Computed values

Task: estimate the r2SCAN meta-GGA result for MgCuGe (space group F-43m).
Answer: width of the transparency window above the lowest plasmon 0.31 eV, spectral width of the hyperbolic region 0.00 eV, chroma 51, CIELAB lightness 67, a* (+ red, − green) 49 and CIELAB yellow-blue coordinate b* 15

Task: estimate the DFT (PBE) result for delafossite copper indium oxide (remark: doubtful: the gap is so narrow that the bands may be inverted).
Answer: hole effective mass (harmonic mean over directions) 3.371 mₑ

Q: What does HSE06 hybrid DFT give for Al3InP4 (space group R3m, #160)?
A: The calculated minimum vertical gap between the valence and conduction bands is 2.83 eV.

Task: estimate the r2SCAN meta-GGA result for KTeF7 (space group Cmcm, #63).
Answer: ΔEf -2.34 eV per atom

Q: What does r2SCAN meta-GGA give for ZnBa2N2 (space group I4/mmm, #139)?
A: The volume per atom is 22.5 Å³/atom.
When ZnBa2N2 (I4/mmm) is measured, the volume is 22.51 Å³/atom (diffraction).

Task: estimate the r2SCAN meta-GGA result for GaLuSrO4 (space group Pnma, #62).
Answer: ρ_calc 6.13 g/cm³, energy above the convex hull of competing phases 19 meV/atom and cohesive energy per atom 5.94 eV per atom

Q: What does r2SCAN meta-GGA give for AlCo2Mo (space group P4/mmm, #123) (at the lattice parameters of NbCo2Al)?
A: The electronic DOS in a window of about ±0.2 eV centered on the Fermi energy is 0.484 states/eV per atom, the average Fermi velocity is 3.838 10⁵ m/s, the Drude plasma energy ħω_p averaged over directions is 4.524 eV, the ωp (basal plane) is 4.660 eV, the c-axis Drude plasma frequency is 4.240 eV and the product of resistivity and electron mean free path, averaged over directions is 13.13 10⁻¹⁶ Ω m².

Task: estimate the PET-OMat-S+D3(BJ) (machine-learned potential) result for a sheet of In2SeS (space group P63mc) (3 layers).
Answer: energy of cleavage 0.32 J/m²

Task: estimate the Stillinger-Weber (force field) result for Hg4Se3S (space group P-43m, #215).
Answer: volume per atom 27.4 Å³/atom

Task: estimate the LAK result for Pd2YSi2 (space group I4/mmm, #139).
Answer: calculated band gap 0.00 eV
In the lab, Pd2YSi2 (I4/mmm) shows a band gap of 0 eV (a metal, no gap).

Q: What does r2SCAN meta-GGA give for AuGdCe (space group Pnma, #62)?
A: The ΔEf is -0.55 eV per atom.

Task: estimate the r2SCAN meta-GGA result for AlScN2(11-20) surface (space group P3m1, #156) (10.0 Å thick film).
Answer: calculated band gap 2.60 eV

Task: estimate the DFT (PBE) result for SrKCO3F (space group P-6m2, #187) (+3% (11-20) biaxial strain, out-of-plane dimension fixed).
Answer: low-frequency dielectric constant 14.6

Task: estimate the r²SCAN+rVV10 result for Ta3O7F (space group Cmm2, #35).
Answer: ρ_calc 8.48 g/cm³, energy above the convex hull of competing phases -18 meV/atom and cohesive energy per atom 7.37 eV per atom

Task: estimate the derived from perturbation theory for the dielectric response (r²SCAN) result for LiTaOCl4 (space group C2/m).
Answer: maximum refractive index n over all polarization directions 2.05 and largest principal Born effective charge of Ta 10.32 e

Q: What does r2SCAN meta-GGA give for Cr2Cu2Sr3O5S2 (space group I4/mmm, #139)?
A: The net magnetic moment μ is 0.00 Bohr magnetons per atom.